* tetragonal Cu1 Na2 P1 S4 (I$\bar{4}$2m): GGA-PBEsol ε(0) 7.8
* orthorhombic Au1 La1 Si3 Sr1 (Fmmm): r²SCAN average QTAIM charge of Sr 1.37 e, average QTAIM charge of La 1.55 e, average QTAIM charge of Au -1.47 e, average QTAIM charge of Si -0.48 e
* monoclinic Cs4 O4 Sn1 (P2$_1$/c): r²SCAN+rVV10 main component V$_{zz}$ of the EFG tensor at Sn 1.93 ×10²¹ V/m², η of the EFG at Sn 0.99
* h-BN, holes: PBEsol on HSE06 bands DOS effective mass including valley degeneracy at 300 K 7.4 m0, band-edge effective density of states at T = 300 K 51 ×10¹⁹ per cm³, modelled thermopower at 300 K for a carrier density of 1 × 10¹⁸ cm⁻³ 700 μV/K, modelled peak thermoelectric power factor at 300 K 160 μW/(cm K²), optical permittivity ε$_{opt}$ 3.70, static relative permittivity 5.1
* tetragonal Co1 Fe2 Si1 (P4mm): r²SCAN average Bader volume of Fe 10.7 Å^3, average Bader volume of Co 11.4 Å^3, average Bader volume of Si 11.0 Å^3
* trigonal As4 Cu4 Sr3 (P$\bar{3}$m1), barium at the strontium position (site 2 of 2), 1-in-9 replacement: DFT-LDA density of states N(E) averaged over approximately E$_F$ ± 0.4 eV 0.379 states/eV per atom
* cubic diamond (C), aluminum substitutional: r²SCAN with HSE06 band edges charge-state transition level (0/+1) referenced to the VBM 0.45 eV, charge-state transition level (0/+1) under the CBM 4.86 eV, charge-state transition level (-1/0) referenced to the VBM 1.24 eV, charge-state transition level (-1/0) under the CBM 4.07 eV
* monoclinic Na1 O5 Sm1 U1 (P2$_1$/c): r²SCAN ΔE$_f$ -3.24 eV per atom
* monoclinic Ag1 Au1 Ba1 Ge1 S4 (C2): r²SCAN+rVV10 bulk modulus B$_0$ 42 GPa
* Pr(0001) on top of CaO(100): r²SCAN+rVV10 with HSE06 band edges (remark: this method failed a lab check: a barrier's change between two metals on one substrate; 4f levels left out) φ$_{Bn}$ 1.02 eV, φ$_{Bp}$ 4.29 eV
* rhombohedral Ca1 F6 Re1 (R$\bar{3}$): r²SCAN magnitude of the Re spin magnetic moment with spin-orbit coupling 1.46 μB
* monoclinic Mg1 Pt2 Si2 (C2/m): r²SCAN shear modulus 59.8 GPa, Young's modulus 158 GPa, lateral contraction ratio ν 0.32, density 9.49 g/cm3, hydrostatic bulk modulus 144 GPa, A^U 1.0
* As2S5 (Fdd2): HSE calculated smallest direct band-gap energy E$_g$,dir 2.48 eV
* rhombohedral F6 Ir1 Rb1 (R$\bar{3}$m): r²SCAN E above hull 0.0 meV/atom, atomization energy per atom 3.79 eV per atom, density 4.97 g/cm3, ΔH$_f$ (incl. SOC) -2.170 eV per atom
* monoclinic Ba1 Cu1 Zn4 (C2/m): r²SCAN second-order elastic constant C$_{11}$ 80.3 GPa, second-order elastic constant C$_{12}$ 33.6 GPa, second-order elastic constant C$_{13}$ 37.1 GPa, second-order elastic constant C$_{22}$ 53.7 GPa, second-order elastic constant C$_{23}$ 38.1 GPa, second-order elastic constant C$_{33}$ 94.0 GPa
* monoclinic Ca2 O8 Sn2 Ti1 (C2/m): r²SCAN ε(0) 16.5
* orthorhombic Eu1 Na1 O4 V1 (Cmcm): r²SCAN O 2p PDOS per atom integrated over occupied states 4.8, centre of gravity of the occupied O 2p states with respect to the Fermi energy -5.41 eV
* AlGeSe (R-3m): rev-vdW-DF2 m$_e$* 0.10 m0
* Y2Fe (I4/mmm): r²SCAN+rVV10 main component V$_{zz}$ of the EFG tensor at Y -3.18 ×10²¹ V/m², η of the EFG at Y 0.00, main component V$_{zz}$ of the EFG tensor at Fe -5.87 ×10²¹ V/m², η of the EFG at Fe 0.00
* VAu$_2$/InGaP$_2$(001) contact: r²SCAN with HSE06 band edges (remark: this method failed its lab check) φ$_{Bn}$ 0.98 eV, φ$_{Bp}$ 0.75 eV
* hexagonal O12 Se2 Tl1 V3 (P6$_3$): r²SCAN+rVV10 E above hull 0.0 meV/atom, atomization energy per atom 5.01 eV per atom, density 4.82 g/cm3, ΔH$_f$ (incl. SOC) -1.844 eV per atom
* hexagonal Ca2 Ni12 Si7 (P$\bar{6}$): r²SCAN bulk modulus B$_0$ 162 GPa
* orthorhombic Ir1 La1 Rh1 (Imma): r²SCAN main component V$_{zz}$ of the EFG tensor at La 1.61 ×10²¹ V/m², η of the EFG at La 0.98, La quadrupolar coupling constant C$_Q$ (absolute value) 8.02 MHz, highest pure quadrupole resonance frequency of lanthanum 1.54 MHz, main component V$_{zz}$ of the EFG tensor at Rh -9.78 ×10²¹ V/m², η of the EFG at Rh 0.05
* monoclinic Fe4 La2 Sb5 (Cm): r²SCAN minimum Fe–Fe interatomic distance 2.38 angstrom, Fe–Sb nearest-neighbor distance 2.54 angstrom, minimum Sb–Sb interatomic distance 3.11 angstrom, La–Sb nearest-neighbor distance 3.32 angstrom
* ZrMo$_2$ Laves phase: PET-MAD (a learned potential that was trained on r²SCAN), at its own relaxed structure and not DFT's volume per atom 18.4 Å³/atom; vs lab value: volume = 18.15 Å³/atom (diffraction)
* triclinic C$_{10}$H$_{14}$F$_6$N$_2$O$_4$V$_2$ (P$\bar{1}$): r²SCAN+rVV10 V–F nearest-neighbor distance 1.89 angstrom
* Sr2SnTe3 (Immm), holes: r²SCAN + spin-orbit coupling (remark: The undoped crystal's own electrons and holes change the coefficient by 10 μV/K or more up to 10¹⁸ per cm³ at 900 K, and the second set's often at heavier doping and lower temperature too. Those values hang on the gap, and on giving electrons and holes the same relaxation time. r2SCAN usually makes a gap too narrow. HSE06 gives these bands a gap of 1.56 eV) (PF/τ)_max (300 K) 46 ×10¹⁰ W/(m K² s), (PF/τ)_max (600 K) 68 ×10¹⁰ W/(m K² s), (PF/τ)_max (900 K) 75 ×10¹⁰ W/(m K² s)
* CaCuN (P42/mmc), gap: HSE06, wavelength: 193, period: 100, width: 30, height: 150: an index that was given by hand (remark: with an index that was given by hand) WGP extinction ratio at 193 nm 18.6 dB, wire-grid transmission for the passed polarisation at 193 nm 27 %, refractive index n of the film at 193 nm 1.57, thin-film extinction coefficient (k) at λ = 193 nm 1.44
* monoclinic Dy2 Na3 Pm1 Te6 (C2/m): r²SCAN+rVV10 (remark: 4f levels left out) E above hull 1 meV/atom, density 5.74 g/cm3, ΔH$_f$ (incl. SOC) -1.557 eV per atom
* trigonal Ba3 Ir1 O9 Tb2 (P$\bar{3}$m1): r²SCAN shifted to the HSE06 gap ordinary index n$_o$ at 589 nm (E ⊥ c) 2.77, c-axis refractive index at 589 nm 2.51
* tetragonal O5 Si1 Ti2 (I4$_1$/amd): r²SCAN volume per atom 11.6 Å³/atom
* 1T-HfS$_2$, hafnium vacancy defect: r²SCAN+rVV10 with HSE06 band edges zero-phonon line (ZPL) for hole capture at q = -4 1.03 eV, emission bandwidth at 300 K for hole capture by a center of charge -4 0.28 eV